Calculated properties

When Cr(BF4)2 in #15 is calculated with r2SCAN+U, the bulk modulus B0 is 20 GPa.
Measurements on BiFeO3 (R3c) find an ordered moment of 4.11 μB (rhombohedrally distorted perovskite, single crystal, for Fe). Measurements on BiFeO3 (R3c) find a saturation magnetisation of 0.01488 T (film, 298 K, weak ferromagnetism, maximum field 2387 kA/m). We ran r2SCAN+U+rVV10 on rhombohedral bismuth iron oxide and found that its max. atomic moment is 3.89 Bohr magnetons, its volume magnetization μ0M is 0.00 T and its energetic preference for ferromagnetism over the lowest-lying alternative ordering is -218 meV per magnetic atom.
When Hf6IrSn2 in P-62m is calculated with DFT-r2SCAN, the real permittivity ε′ at 633 nm is 2.3 and the ε″(633 nm) is 20.
When a Pm-3m HoMg (110)/Pnma CaZrO3 (010) stack is calculated with r2SCAN+rVV10, the shortest interfacial contact distance is 2.10 Å and the interface dipole is 1.39 eV.
When Ti3TaIn2 in #123 is calculated with DFT-r2SCAN, the volume is 19 Å³ per atom.
We ran DFT (LDA) on Y7ScO4 in #5 and found that its electronic density of states near the Fermi level (within about 0.4 eV) is 0.708 states/eV per atom.
We ran DFT-r2SCAN on a neutral vacancy on the vanadium sublattice in VAl10 in #227 (vanadium chemical potential at its upper limit) and found that its defect formation energy without geometry optimisation is 3.09 eV and its ΔM_tot is 0.0 Bohr magnetons.
We ran r2SCAN+U on Ca2MnTaO6 in #2 and found that its Curie–Weiss temperature is -25 K.